Computed values

PET-OMat-S (machine-learned potential) predicts that tetragonal Cu4Al (I4/m, no. 87) has a cell volume per atom of 12 Å3/atom.
HSE06 hybrid DFT gives cubic Cu3TaTe2Se2 (F-43m, no. 216) a cell volume per atom of 26 Å3/atom.
r2SCAN meta-GGA predicts that tetragonal lithium pyrosilicate (P-421m, no. 113) has a cell volume per atom of 10 Å3/atom. Measurements on Li6Si2O7 (P-421m) find a volume of 9.68 Å³/atom (diffraction).
r2SCAN meta-GGA gives tetragonal sodium carbide (I41/acd, no. 142) a cell volume per atom of 18 Å3/atom. In experiments on Na2C2 (I41/acd), the volume is 17.13 Å³/atom (diffraction).
r2SCAN meta-GGA predicts that BaZnGa2Sn (Imm2) has a cell volume per atom of 24 Å3/atom.
r2SCAN meta-GGA predicts that orthorhombic ZrCoBe (Pnma, no. 62) has a cell volume per atom of 13 Å3/atom.
r2SCAN meta-GGA gives monoclinic strontium magnesium tungstate (P21/c, no. 14) a cell volume per atom of 12 Å3/atom.
DFT (PBE) gives B20 PtAl (P213, no. 198) a cell volume per atom of 15 Å3/atom.
r²SCAN+rVV10 predicts that rhombohedral La3BiTe3 (R-3, no. 148) has a cell volume per atom of 37 Å3/atom.
PET-OMat-S+D3(BJ) (machine-learned potential) gives hexagonal Ba7CaO8 (P-6m2, no. 187) a cell volume per atom of 20 Å3/atom.
r2SCAN meta-GGA predicts that monoclinic YTh3 (C2/m, no. 12) has a cell volume per atom of 32 Å3/atom.
DFT (PBEsol) predicts that tetragonal ScIrCoAl (I-4m2, no. 119) has a cell volume per atom of 14 Å3/atom.
rVV10 gives triclinic AsCl2Br (P1, no. 1) (at p = 6 GPa) a cell volume per atom of 24 Å3/atom.
r²SCAN+rVV10 predicts that monoclinic Mg2WSe5 (P2, no. 3) has a cell volume per atom of 26 Å3/atom.
r2SCAN meta-GGA gives orthorhombic Re2CoOs (Cmcm, no. 63) a cell volume per atom of 13 Å3/atom.
MACE-MPA-0 (machine-learned potential) gives monoclinic CrPtPdNi (P2/m, no. 10) (remark: not the ground state) a cell volume per atom of 14 Å3/atom.
DFT-LDA gives tetragonal Cs2YbCl4 (I4/mmm, no. 139) a cell volume per atom of 32 Å3/atom.
r²SCAN+rVV10 gives Sn2TeO6 (C2/c) (no spin) a cell volume per atom of 12 Å3/atom.
PET-OMat-S (machine-learned potential) predicts that orthorhombic Ta4CrMn (Amm2, no. 38) has a cell volume per atom of 16 Å3/atom.
r²SCAN+rVV10 predicts that monoclinic TcO3Cl (P21/c, no. 14) has a cell volume per atom of 18 Å3/atom.
r2SCAN meta-GGA gives Li11GeAs5 (Cm) a cell volume per atom of 16 Å3/atom.
SevenNet-0 (machine-learned potential) predicts that monoclinic LiNaZnS2 (C2/c, no. 15) has a cell volume per atom of 22 Å3/atom.
r2SCAN meta-GGA gives orthorhombic Co2MnSb (Cmcm, no. 63) a cell volume per atom of 15 Å3/atom.
HSE06 hybrid DFT predicts that tetragonal CaTl2SnSe4 (I-42m, no. 121) has a cell volume per atom of 30 Å3/atom.